First-principles data

Compound & Symmetry & System & observed & Method & Remark & Result \\
\hline
CuIr2Ca2 & No. 71 & - & - & r2SCAN & - & 11 component of the elastic stiffness tensor in Voigt notation 179 GPa; 12 component of the elastic stiffness tensor in Voigt notation 103 GPa; 13 component of the elastic stiffness tensor in Voigt notation 38.4 GPa; 22 component of the elastic stiffness tensor in Voigt notation 275 GPa; 23 component of the elastic stiffness tensor in Voigt notation 62.3 GPa; 33 component of the elastic stiffness tensor in Voigt notation 139 GPa \\
EuBCO (Cu3EuBa2O7) & - & - & - & r2SCAN & - & ΔE_f -1.9 eV/atom \\
Sr6Mg7H26 & C2/m & - & - & r2SCAN & - & dE_g/dP -20.0 meV/GPa; calculated change in band gap per unit volumetric strain 0.81 eV; calculated dE_g^dir/d ln V 0.71 eV; modulus of hydrostatic compression 40.7 GPa \\
InCu4 & No. 74 & - & - & r2SCAN & - & unit cell dimension a 4.082 Å; b 5.272 Å; length of lattice vector c 12.49 Å; crystal density 9.120 g/cm3; average nearest-neighbour interatomic distance 2.511 Å; shortest nearest-neighbor distance 2.435 Å \\
AuAgF6 & No. 148 & - & - & HSE06 + spin-orbit coupling & - & a-axis Seebeck coefficient α_a (undoped, T = 900 K) 228 μV K⁻¹; thermopower S (undoped, c direction, 900 K) 119 μV K⁻¹ \\
hexagonal AuSn(10-10)/tetragonal Ta3B2(111) stack & - & - & - & r2SCAN+rVV10 & - & separation work 3.26 J m⁻²; shortest interatomic distance across the interface 2.40 Å; V_CPD -0.03 eV \\
orthorhombic Pd3B(001)/tetragonal Cr5B3(101) stack & - & - & - & r2SCAN+rVV10 & - & separation work 4.12 J m⁻²; shortest interatomic distance across the interface 1.69 Å; V_CPD 0.0875 eV \\
V2O5 & Fdd2 & - & V2O5 (orthorhombic, Pmmn): cohesive energy = 3802 kJ/mol (atomization energy at 0 K), density = 3.36 g/cm³ & r2SCAN & - & energy above the convex hull 52 meV atom⁻¹; E_coh 5.79 eV/atom; crystal density 2.16 g/cm3 \\
tetradymite-type Sb2Te2Se & No. 166 & Se antisite on the Sb site, under the most favorable growth conditions for the defect & - & r2SCAN+rVV10 with HSE06 band edges & - & defect formation energy at the valence band maximum (q = +1) 1.29 eV; defect formation energy at the valence band maximum (q = 0) 1.19 eV; defect formation energy at the valence band maximum (q = -1) 1.19 eV \\
C15 PbAu2 & - & - & plasma energy = 3.9 eV (single crystal, reflectivity) & r2SCAN & - & unscreened Drude plasma energy 2.75 eV; energy of the lowest-lying plasmon 12.06 eV; plasmonic FOM (−Re ε/Im ε) at 633 nm 0.22; total solar absorptance of an opaque surface 34 %; visible light transmittance of a 10 nm film 20 %; avg. Im ε_inter for λ from 800 to 2500 nm 69 \\
SrMgCu2Zn2 & P-3m1 & - & - & PBEsol & - & single-crystal elastic constant C33 83.67 GPa; single-crystal elastic constant C44 20.68 GPa; ν_VRH 0.275; polycrystalline longitudinal elastic wave velocity v_l 4.276 km s⁻¹; isotropic aggregate V_S 2.381 km s⁻¹; elastic-constant Debye temperature T_D 296.4 K \\
sinoite (Si2N2O) & - & F substitutional on O paired with a vacant N site & - & PBE0 & F_O–v_N can rearrange into a lower defect & metastable (+2/+1) charge transition level above the VBM 2.55 eV \\